HISS predicts that a sheet of YI3 has a calculated lowest direct band-gap energy E_dir of 3.268 eV. HSE06 hybrid DFT gives Cs2WO2S2 (C2/c) (-1.5% biaxial strain in the (001) plane) a calculated lowest direct band-gap energy E_dir of 3.815 eV. HSE06 hybrid DFT gives Y4Hf3Zr3O18 (Cm, #8) a calculated lowest direct band-gap energy E_dir of 4.518 eV. HISS+SOC predicts that the (001) BaMgO2 surface (Pnma, #62) (thickness t = 18.0 Å) has a calculated lowest direct band-gap energy E_dir of 4.961 eV. PBEsol+D3(BJ)+SOC gives GeSiC2 (P-6m2) a calculated lowest direct band-gap energy E_dir of 1.648 eV. TPSS gives Pb6Cd4Se4TeS5 (Pm) (-4.5% uniaxial strain along [100]) a calculated lowest direct band-gap energy E_dir of 0.591 eV. HSE03 gives LiBaAs (P4/nmm, #129) a calculated lowest direct band-gap energy E_dir of 0.674 eV. CAM-B3LYP gives InGa3P4 (R3m) (on the lattice of InGa3As4) a calculated lowest direct band-gap energy E_dir of 3.562 eV. HISS gives Cs2MgI2Cl2 (I4/mmm, #139) (uniaxial strain ∥ [100]: -1.5%) a calculated lowest direct band-gap energy E_dir of 5.043 eV, a strain-induced change in total energy of 0.523 meV per atom and an applied uniaxial stress (σ > 0 for tension) of -0.304 GPa. B3PW91 gives GePtO4 (I41md, #109) a calculated lowest direct band-gap energy E_dir of 3.066 eV. DFT (PBEsol) gives the (010) In3GaNAs3 surface (Cm, #8) (thickness t = 6.0 Å) a calculated lowest direct band-gap energy E_dir of 0.653 eV. HSE06+D3 predicts that SnPt2S4Se2 (P3m1, #156) has a calculated lowest direct band-gap energy E_dir of 1.720 eV. When unstrained Ga2O3 (α (corundum), R-3c) is measured, the smallest direct gap is 5.3 eV. WC predicts that alpha-Ga2O3 (applied [11-20]–[1-100] shear of +6.75%) has a calculated lowest direct band-gap energy E_dir of 2.777 eV. HSE06 hybrid DFT predicts that NaS (P-1, #2) (in the unit cell of NaSe) has a calculated lowest direct band-gap energy E_dir of 2.817 eV. B1WC predicts that InAl4N2P3 (R3m, #160) ((0001) biaxial strain, ε_∥ = +2%, ε_⊥ = 0) has a calculated lowest direct band-gap energy E_dir of 0.674 eV. When unstrained CaF2 (fluorite, Fm-3m) is measured, the smallest direct gap is 11.7 eV (single crystal, Γ15-Γ1 interband transition, above exciton peak, reflection spectra). r2SCAN meta-GGA predicts that cubic CaF2 (uniaxial strain ∥ [111]: -1.5%) has a calculated lowest direct band-gap energy E_dir of 8.264 eV. r2SCAN meta-GGA predicts that LiZn2AlSe4 (I-4, #82) has a calculated lowest direct band-gap energy E_dir of 2.585 eV. LAK predicts that Ti2PtNiSi2 (R3m) has a calculated lowest direct band-gap energy E_dir of 1.444 eV. r2SCAN meta-GGA gives Cd2Hg2ZnTe5 (Cm, #8) a calculated lowest direct band-gap energy E_dir of 0.498 eV. DD-r²SCANH gives Ba2GeSe4 (P21/m, #11) a calculated lowest direct band-gap energy E_dir of 2.838 eV. sX-LDA predicts that Al3PAs2 (P63mc, #186) (uniaxial strain ∥ [1-100]: -3%) has a calculated lowest direct band-gap energy E_dir of 2.193 eV. HSE06@PBE predicts that SnGe2SiO8 (Cmmm, #65) (uniaxial strain ∥ [010]: -1.6%) has a calculated lowest direct band-gap energy E_dir of 3.847 eV. HSE06 hybrid DFT predicts that Sr2HfPtO6 (C2/m) (+1.5% biaxial strain in the (001) plane) has a calculated lowest direct band-gap energy E_dir of 3.479 eV. HISS+SOC gives SbSeCl (C2/m, #12) (+2% (100) biaxial strain) a calculated lowest direct band-gap energy E_dir of 2.110 eV. HSE06 hybrid DFT gives Cd2Hg2SeS3 (C2, #5) a calculated lowest direct band-gap energy E_dir of 1.047 eV. N12-SX predicts that CsRbCdFeH6 (P3m1) has a calculated lowest direct band-gap energy E_dir of 3.748 eV. r2SCAN meta-GGA predicts that ZnMoN2 (P63mc) (remark: doubtful: the gap is so narrow that the bands may be crossed or inverted) has a calculated lowest direct band-gap energy E_dir of 1.472 eV. Measurements on GaN (wurtzite, P63mc) find a band gap of 3.4 eV (optical). r²SCAN0 gives rock-salt GaN (Fm-3m) a calculated lowest direct band-gap energy E_dir of 5.195 eV. TASK predicts that a nanosheet of MgCd2Cl6 (C2/m, #12) (2 layers thick) has a calculated lowest direct band-gap energy E_dir of 5.977 eV. HSE06 hybrid DFT gives In2Ga2AsP2Sb (P2, #3) (under 1 GPa pressure) a calculated lowest direct band-gap energy E_dir of 0.664 eV. LC-ωPBE predicts that TiF2 (R3m, #160) has a calculated lowest direct band-gap energy E_dir of 7.240 eV. B3LYP gives CdHg3MgSe5 (Imm2, #44) (under 4.5 GPa pressure) a calculated lowest direct band-gap energy E_dir of 1.131 eV and a median of the optical transition energies of 5.527 eV.